DFT results

r2SCAN gives LaZn4Ga3 [P4/mmm, no. 123] a unscreened plasma energy of free electrons of 5.39 eV, a least unscreened plasma energy over polarisations of 4.21 eV, a lowest plasmon of 13.30 eV, a sunlight absorbed by an opaque piece of 39 %, a daylight through a 10 nm film of 16 % and a width of hyperbolic range of 0.00 eV. HSE06 gives Nb4N4SO3 [P1, no. 1] a computed band gap of 1.99 eV. HSE06 + spin-orbit coupling predicts that the GaAs/SiGe (Ge content 96.875%) interface grown on GaAs(110) (remark: this method failed a lab check: barrier for electrons) has an electron barrier from the first layer into the second of -0.0166 eV. DD-r2SCANH gives MgZnSSe [Pmm2, no. 25] (at 2 GPa) a computed smallest direct gap of 3.894 eV. r2SCAN with HSE06 band edges predicts that a substitutional Mg impurity at the La site in Ca4LaO(BO3)3 [Cm, no. 8] has a zero phonon line (electron capture at charge 0) of 4.60 eV, a relaxation energy (electron capture at charge 0) of 1.44 eV, a mean phonon energy (electron capture at charge 0) of 78 meV, a lower bound on the Huang Rhys factor (electron capture at charge 0) of 18.5, a classical barrier to nonradiative capture (electron capture at charge 0) of 1.72 eV and an emission peak if radiative (electron capture at charge 0) of 3.15 eV. MACE-MPA-0+D3(BJ) (machine-learned potential) gives ZnSe (at 1 GPa) (remark: without LO-TO splitting) a highest zone-center phonon frequency of 211 cm⁻¹. Measurements on ZnSe (zincblende, F-43m) at ambient pressure find a highest zone-centre phonon of 207 cm⁻¹ (Raman scattering). revTPSS gives B1 ZrC a longitudinal speed of sound of 8.29 km/s, a transverse speed of sound of 5.06 km/s and a Debye temperature of 707 K. When it is measured, the longitudinal speed of sound is 8.24 km/s (298 K) and the Debye temperature is 649 K (calorimetric, per gram-atom of alloy, low-temperature heat capacity). r2SCAN shifted to the HSE06 gap predicts that CuZn2Ta2O8 [C2/c, no. 15] has a refractive index at long wavelengths of 2.02, an electronic permittivity of 4.06, a refractive index at 589 nm of 2.05, a birefringence at long wavelengths of 0.069, a birefringence at 589 nm of 0.075 and a Abbe number of 37.